Calculations on C7H6N4Se in P-1 with MVS yield a calculated band gap of 2.0 eV. Calculations on tetragonal Ti$_2$MnAu in P4/mmm, no. 123 with DFT-r2SCAN yield an interband part of Im ε(ω) at a photon energy of 3 eV of 15 and an interband part of Im ε(ω) at a photon energy of 5 eV of 8.6. Calculations on Cs7B12H12 in Pm-3 with DFT-r2SCAN yield a crystallographic density D$_x$ of 2.18 g/cm³, an energy relative to competing phases of 17 meV/atom, an atomisation energy per atom of 3.80 eV atom⁻¹ and a Fermi-level density of states of 0.13 per eV per atom. With r2SCAN+rVV10 shifted to the HSE06 gap, we obtain for CaRe3(OH)3S4·3H2O in P-3 a long-wavelength index of refraction of 2.39, a high-frequency dielectric constant of 5.70, an index of refraction at 589 nm of 2.52, a long-wavelength birefringence of 0.039, a birefringence Δn at 589 nm of 0.053 and an Abbe number V$_d$ of 13. With DFT-HSE06, we obtain for Zn3Mn6O16 in P21 a maximum absolute site-projected moment within Mn spheres of 2.58 μB and a maximum absolute site-projected moment within O spheres of 0.68 μB. With DFT-HSE06, we obtain for As$_\text{i}$ in monoclinic InAl$_2$As$_3$ in Cc, no. 9 (remark: further charges may be stable) an acceptor level (0/-) above E$_v$ of 0.93 eV and an acceptor level (0/-) below E$_c$ of 1.11 eV. Calculations on tetragonal La$_4$Ge$_2$Sb in I-42d, no. 122 with DFT-r2SCAN yield a N(E$_F$) including spin-orbit coupling of 0.83 per eV per atom. Calculations on rhombohedral CaC$_2$S$_2$O$_6$F$_6$ in R-3, no. 148 with r2SCAN+rVV10 yield an atomic volume of 15 Å3/atom. Calculations on C4H7Cl3O in P21/c with r2SCAN+rVV10 yield a m$_h$* (13° from a) of 2.4 m_e and a m$_h$ at 13° to the (001) plane normal of 14 m_e. With DFT-PBEsol, we obtain for the (20-25) surface of PdAu6 in R-3m a specific surface energy of 1.3 J/m2. With r2SCAN+rVV10, we obtain for glassy SnSiO$_x$ (Sn:Si = 70:30) (remark: a learned potential made the glass) a 300 K min. thermal conductivity (Cahill-Pohl) of 0.94 W/m-K, a Cahill–Pohl κ$_{min}$ in the high-temperature limit of 1.0 W/m-K, a longitudinal wave velocity of 5.02 km/s and a transverse sound velocity of 2.69 km/s. With HSE06+SOC, we obtain for n-type carriers in orthorhombic Ga$_2$Se$_3$ a thermopower at 900 K for a doping level of 1e+18 cm⁻³ of -445 μV K⁻¹, a thermopower at 900 K for a doping level of 1e+19 cm⁻³ of -260 μV K⁻¹ and a thermopower at 900 K for a doping level of 1e+20 cm⁻³ of -151 μV K⁻¹. With DFT-r2SCAN, we obtain for tetragonal Sr$_4$PbO$_5$ in I4, no. 79 an rms displacement of Sr along c at 298 K of 0.088 Å, an rms displacement of Sr perpendicular to c at 298 K of 0.084 Å, an rms displacement of Pb along c at 298 K of 0.077 Å, an rms displacement of Pb perpendicular to c at 298 K of 0.125 Å, an rms displacement of O along c at 298 K of 0.095 Å and an rms displacement of O perpendicular to c at 298 K of 0.101 Å. With r2SCAN+U, we obtain for tetragonal Sr$_3$MnTiO$_7$ in I4mm, no. 107 (300 K) a phonon thermal conductivity along the a axis of 7.1 W/m-K, a LTC along the b-axis of 7.1 W/m-K and a lattice part of the thermal conductivity along c of 3.7 W/m-K. Calculations on rhombohedral BaHfS$_3$ in R-3c, no. 167 with r2SCAN+D3(BJ)-ATM yield a static k value of 53. With DFT-r2SCAN, we obtain for trigonal MgRu$_2$O$_6$ in P321, no. 150 a d ln μ/d ln V of the magnetic moment μ of 0.96 and a bulk modulus of 218 GPa. With r2SCAN+rVV10, we obtain for rhombohedral Pt$_3$RhSe$_8$ in R-3m, no. 166 an area-normalized exfoliation energy of 28.9 meV/Å², an exfoliation energy per atom of 114 meV/atom, an exfoliation energy from a more stable stacking of 38.0 meV/Å², a Fermi-level DOS of the isolated layer of 0.84 per eV per atom and a work function of the layer of 5.85 eV. With DFT-r2SCAN, we obtain for monoclinic Zr$_4$Pd$_2$In$_5$ in P2/m, no. 10 a magnetization M of 0.0 μB per atom. With DFT-HSE06, we obtain for Mg4RuPtGe2 in P-6m2 a calculated band gap of 0.0 eV. With r2SCAN with HSE06 band edges, we obtain for O on P's site in MgSiAsP in I212121 an E$_{ZPL}$ (hole capture, initial charge 0) of 0.96 eV, a Franck–Condon shift for hole capture at charge 0 of 0.49 eV, an average vibrational quantum for hole capture by a center of charge 0 of 28 meV, a classical NMP hole-capture barrier (initial charge state 0) of 0.11 eV, an emission peak energy for radiative hole capture in charge state 0 of 0.47 eV and an emission FWHM at 300 K for hole capture in charge state 0 of 0.39 eV. With DFT-r2SCAN, we obtain for orthorhombic V$_2$Ru$_5$As in Pbam, no. 55 a bare intraband plasma frequency ħω_p of 2.56 eV, a minimum unscreened ħω_p over polarizations of 2.15 eV, a position of the lowest plasmon resonance of 18.52 eV, a solar absorptivity of the opaque material of 36 %, a T$_{vis}$ of a 10 nm film of 7 % and a width of the energy range where the principal components of Re ε differ in sign of 0.00 eV. As measured, VPt2 (Immm) has a = 2.724, b = 8.302 Å (X-ray powder diffraction, on the paper's own axes). With vdW-DF2, we obtain for MoPt2-type VPt$_2$ in Immm, no. 71 a lattice parameter a of 2.829 Å, a lattice parameter b of 3.884 Å and a cell length c of 8.756 Å. With DFT-r2SCAN, we obtain for cubic TlCu$_6$O$_8$I in Fm-3m, no. 225 a Re(ε) at 633 nm of 6.0 and an ε$_2$ at 633 nm of 7.7. With DFT-r2SCAN, we obtain for monoclinic Ru$_7$Al$_3$ in C2/m, no. 12 a d$_{avg}$ (Al site to first-shell neighbours) of 2.745 Å.